Calculated properties

compound  symmetry  case  theory  remark  result  observed
BaCaFe4O7  Cc  -  r2SCAN+U  -  principal component of the electric field gradient at the barium site -11.1 ×10²¹ V/m²; EFG asymmetry (Ba) 0.89; absolute value of the nuclear quadrupole coupling constant of barium 63.6 MHz; highest Ba NQR frequency 35.8 MHz; principal component of the electric field gradient at the calcium site 1.63 ×10²¹ V/m²; EFG asymmetry (Ca) 0.49  -
YEuSi<sub>2</sub>O<sub>7</sub>  C2, monoclinic  -  r2SCAN shifted to the HSE06 gap  -  n at 589 nm along the indicatrix axis 25° from the crystallographic c axis 1.69; b-axis refractive index at 589 nm 1.75; n (λ = 589 nm, E at 37° to a) 1.76  -
palmierite-type Ba<sub>3</sub>P<sub>2</sub>O<sub>8</sub>  -  -  r²SCAN  -  formation energy relative to the convex hull 0.0 meV per atom; cohesive energy 5.89 eV/atom; ρ 5.22 g cm⁻³  density = 5.25 g/cm³
cubic GaAs  -  -  vdW-DF2  -  mean atomic volume 26 Å³ per atom  volume = 22.59 Å³/atom (diffraction)
wurtz-kesterite SnZnLi<sub>2</sub>Se<sub>4</sub>  -  -  optB86b-vdW  -  lattice constant a 6.744 Å; unit-cell parameter b 7.072 Å; c 10.721 Å; angle between the a and c axes 128.94 deg  a = 6.685, b = 7.03 Å (single crystal, 296 K, single-crystal X-ray diffraction, on the paper's own axes)
In<sub>6</sub>PAs<sub>2</sub>Sb<sub>3</sub>  P3m1, trigonal  -  GGA-PBEsol  -  min. optical phonon freq. at Γ (imag. as negative) 23.41 cm^-1; average κ<sub>L</sub> at room temperature 7.806 W/(m·K); phonon thermal conductivity κ<sub>ph</sub> in the plane normal to c at room temperature 8.625 W/(m·K); isotropic average of the lattice thermal conductivity tensor at room temperature in the absence of isotopic disorder 7.829 W/(m·K)  -
Y4SbTe3S  Cm  -  r²SCAN  -  density of states N(E) averaged over approximately E<sub>F</sub> ± 0.2 eV 0.249 states/eV per atom  -
Y-Pd-Al compound Y<sub>2</sub>PdAl<sub>6</sub>  P-3m1, trigonal  -  r²SCAN  -  Re ε<sub>r</sub> at 633 nm wavelength -1.9; imaginary part of the dielectric function at 633 nm 21  -
Ti<sub>2</sub>BN  P6<sub>3</sub>/mmc, hexagonal  -  the RPA on formation and cohesion (on r2SCAN's orbitals)  from hcp Ti  compound formation energy from RPA total energies -1.31 eV/atom  -
calcium silver phosphide CaAgP  P4/nmm, tetragonal  -  r²SCAN  -  splitting of the top two valence bands 0.00 eV  -
Ba-Au-Al compound BaAuAl<sub>3</sub>  Cmcm, orthorhombic  -  r²SCAN  -  formation energy -0.5 eV/atom  -
BaCdIO6  P312  -  r²SCAN  -  calculated VBM–CBM gap 0.0 eV  -
Ti2GeSi3  Pmm2  -  HSE  -  calculated VBM–CBM gap 0.0 eV  -
La-Pd-Al compound La<sub>2</sub>PdAl<sub>7</sub>  I4<sub>1</sub>md, tetragonal  -  r²SCAN  -  Al 3p PDOS per atom integrated over occupied states 2.1; centre of gravity of the occupied Al 3p states with respect to the Fermi energy -3.17 eV  -
Ta2ZnAl  Amm2  -  HSEsol  -  mean atomic volume 16 Å³ per atom  -
La<sub>5</sub>Si<sub>3</sub>O  I4/mcm, tetragonal  -  r²SCAN  -  K 56 GPa  -
h-InYO<sub>3</sub>  -  N<sub>O</sub>, Wyck. 4b, frac. coords. 1/3 2/3 0.24  r2SCAN with HSE06 band edges  -  full width at half maximum of the emission band at room temperature for hole capture at charge -1 0.58 eV  -
Sc-Ir-Ag compound Sc<sub>3</sub>IrAg<sub>2</sub>  Cmmm, orthorhombic  -  r²SCAN  -  d<sub>NN</sub>(Sc–Ir) 2.79 Å; d<sub>NN</sub>(Sc–Ag) 2.85 Å  -
half-Heusler PtHoSb  -  valence-band holes  HSE  -  S (300 K, doping 1e+18 cm⁻³) 441 uV/K; S (300 K, doping 1e+19 cm⁻³) 247 uV/K; S (300 K, doping 1e+20 cm⁻³) 88 uV/K; S (300 K, doping 1e+21 cm⁻³) 24 uV/K  -
V-Pt compound VPt<sub>7</sub>  I4/mmm, tetragonal  -  r²SCAN  -  bulk modulus B<sub>0</sub> 259 GPa  -
Ta<sub>3</sub>Te<sub>4</sub>Se<sub>2</sub>  C2/m, monoclinic  -  r2SCAN+rVV10  -  shear modulus G 25 GPa; elastic modulus (E) 62 GPa  -
Sm2MoO6  C2/c  -  r²SCAN  4f levels left out  pressure derivative of the band gap -27.7 meV/GPa; calculated hydrostatic deformation potential of the gap (dE_g/dlnV) 3.26 eV; calculated direct-gap volume deformation potential a<sub>V</sub> 2.28 eV; K 118 GPa  -
Ti-Ta compound TiTa  P4/nmm, tetragonal  -  r²SCAN  -  optical reflectivity R at 450 nm 42 %; optical reflectivity R at 550 nm 43 %; optical reflectivity R at 633 nm 54 %; optical reflectivity R at 650 nm 58 %  -
LuSnSbO6  P312  -  vdW-DF2  -  min. optical phonon freq. at Γ (imag. as negative) 110.1 cm^-1  -
Sc-Zr-Zn compound ScZrZn<sub>3</sub>  -  (010)-oriented film, slab thickness of about 13 Å, surface indexed in the ordered cell  vdW-DF-cx  -  electron work function 3.2 eV  -
Sc-Cu-Zn compound ScCu<sub>2</sub>Zn<sub>9</sub>  I4<sub>1</sub>/amd, tetragonal  -  r²SCAN  -  Re ε<sub>r</sub> at 633 nm wavelength -5.1; imaginary part of the dielectric function at 633 nm 28  -
MoTlHCl<sub>6</sub>  P1, triclinic  -  HSE  -  calculated min. direct gap 1.78 eV  -
Pd-Ga-Sn compound Pd<sub>8</sub>GaSn<sub>2</sub>  Immm, orthorhombic  119Sn Mössbauer spectroscopy  r²SCAN  -  Sn isomer shift relative to CaSnO<sub>3</sub> or SnO<sub>2</sub> 1.55 mm/s; quadrupole splitting (QS) at the Sn site 0.33 mm/s; principal component of the electric field gradient at the tin site -3.99 ×10²¹ V/m²; EFG asymmetry (Sn) 0.20  -
Ba2Rh2Cu  Immm  -  r²SCAN  -  interband ε<sub>2</sub> averaged over 800–2500 nm 22  -
PrMg(110) deposited on AgCd<sub>2</sub>GaS<sub>4</sub>(100)  -  -  r2SCAN+rVV10  this method failed a lab check: work of separation  W<sub>sep</sub> 1.92 J m⁻²  -
TaNbO5  Pnma  -  r²SCAN  -  hole effective mass along b 1.2 m0; hole effective mass along [001] 9.2 m0; hole effective mass along the a axis 28 m0  -
Ta3Nb4Pd  Pmmm  -  r²SCAN  -  calculated VBM–CBM gap 0.0 eV  -